Calculated properties

1. TaCoGe (F-43m): HSE06 theoretical widest gap near the Fermi level 1.776 eV, theoretical gap between filled and empty levels 1.776 eV
2. ScBiTe3, freestanding sheet: HSE06 theoretical widest gap near the Fermi level 1.813 eV, theoretical gap between filled and empty levels 1.813 eV
3. strontium tetrafluoroberyllate (SrBeF4) (P2_1/c, No. 14), Al replacing Be, sublattice concentration 1/8: GGA-PBEsol theoretical widest gap near the Fermi level 5.338 eV, theoretical gap between filled and empty levels 1.251 eV
4. Mg2Cd4S3Se3 (P3m1, No. 156), neutral vacant Cd site (next to 4 Se), calculated in a cell of 48 atoms: AM05 theoretical widest gap near the Fermi level 1.250 eV, theoretical gap between filled and empty levels 0.000 eV
5. InAl2As3 (P3m1, No. 156): PBEsol0 theoretical widest gap near the Fermi level 2.233 eV, theoretical gap between filled and empty levels 2.233 eV
6. NaNiSO4F (C2/c, No. 15), neutral vacant F site, calculated in a cell of 32 atoms: HSEsol (remark: not the ground state; doubtful) theoretical widest gap near the Fermi level 2.436 eV
7. zirconium trisulphide (ZrS3) (P2_1/m, No. 11): GGA-PBEsol theoretical widest gap near the Fermi level 1.008 eV, theoretical gap between filled and empty levels 1.008 eV [lab value: optical gap = 2.2 eV (ZrSe3 type, optical absorption)]
8. SrGeP2O8 (C2/c): r2SCAN+D3(BJ) theoretical widest gap near the Fermi level 5.376 eV, theoretical gap between filled and empty levels 5.376 eV
9. Ca2PdH4 (I4/mmm, No. 139), neutral vacant Pd site, calculated in a cell of 35 atoms: HSEsol theoretical widest gap near the Fermi level 1.397 eV, theoretical gap between filled and empty levels 1.397 eV
10. tetradymite (Bi2Te2S) (R-3m, No. 166): LDA theoretical widest gap near the Fermi level 0.271 eV, theoretical gap between filled and empty levels 0.271 eV [lab value: band gap = 0.22 eV (polycrystal, from the Seebeck coefficient against temperature)]
11. In2Ga3AlSb6 (Pm, No. 6), neutral Al on the Ga site (site 3 of 3), calculated in a cell of 24 atoms: HSE06 theoretical widest gap near the Fermi level 0.663 eV, theoretical gap between filled and empty levels 0.663 eV
12. ScIn7N8 (C2/m, No. 12): r2SCAN+D3(BJ)-ATM theoretical widest gap near the Fermi level 0.827 eV, theoretical gap between filled and empty levels 0.827 eV
13. hafnium trisulphide (HfS3) (P2_1/m, No. 11), Mo replacing Hf, sublattice concentration 1/8: vdW-DF3-opt1 theoretical widest gap near the Fermi level 0.455 eV, theoretical gap between filled and empty levels 0.455 eV [lab value: undoped HfS3 (ZrSe3 type, P21/m): optical gap = 1.95 eV (diffuse reflectance spectroscopy)]
14. BaCaGeS4 (P21/m): WC theoretical widest gap near the Fermi level 2.321 eV, theoretical gap between filled and empty levels 2.321 eV
15. In7P3As4 (Imm2, No. 44), neutral P on the As site (site 2 of 2), calculated in a cell of 28 atoms: HSE06 theoretical widest gap near the Fermi level 0.783 eV, theoretical gap between filled and empty levels 0.783 eV
16. zirconium oxide (ZrO2) (P4_2/nmc, No. 137), Ni replacing Zr, sublattice concentration 1/8: TASK theoretical widest gap near the Fermi level 3.293 eV, theoretical gap between filled and empty levels 0.066 eV [lab value: undoped ZrO2 (tetragonal, P42/nmc): band gap = 5.8 eV]
17. 1T-HfSe2 (P-3m1), Ru substituting for Hf, 11.1% Ru: HISS (remark: doubtful) theoretical widest gap near the Fermi level 0.818 eV [lab value: undoped HfSe2 (P-3m1): band gap = 1.1 eV]
18. Cd2SSe (P3m1, No. 156), neutral vacant S site (site 1 of 2), calculated in a cell of 32 atoms: LDA theoretical widest gap near the Fermi level 1.078 eV, theoretical gap between filled and empty levels 1.078 eV
19. RbK5P2 (P3m1, No. 156): r2SCANh theoretical widest gap near the Fermi level 0.919 eV, theoretical gap between filled and empty levels 0.919 eV
20. CsPbCl2Br (Cmmm): HSE06 theoretical widest gap near the Fermi level 2.716 eV, theoretical gap between filled and empty levels 2.716 eV [lab value: CsPbCl2Br (alloy, Pnma): band gap = 2.88 eV]
21. TlCuBiCl6 (C2), neutral Cl interstitial, 27-atom cell: HSE06 theoretical widest gap near the Fermi level 1.858 eV, net spin moment of the cell 2 μB, largest spin moment on one atom 0.667 μB
22. B20 RuGe (P2_13, No. 198): PBE0 (remark: doubtful) theoretical widest gap near the Fermi level 1.265 eV, theoretical gap between filled and empty levels 1.265 eV [lab value: band gap = 0.15 eV (B20 cubic, ceramic, electrical resistivity)]
23. MnGa2Se4 (I-4), Ag substituting for Mn, 1 in 5: HSE06 theoretical widest gap near the Fermi level 1.947 eV, net spin moment of the cell 19 μB, largest spin moment on one atom 4.462 μB [lab value: undoped MnGa2Se4 (I-4): band gap = 2.5 eV (single crystal, 298 K, optical absorption edge)]
24. Ti5Pt5Ge2Si3 (Imm2, No. 44), vanadium replacing Ti (site 1 of 3), sublattice concentration 1/10: r2SCAN0 (remark: doubtful) theoretical widest gap near the Fermi level 2.008 eV, theoretical gap between filled and empty levels 2.008 eV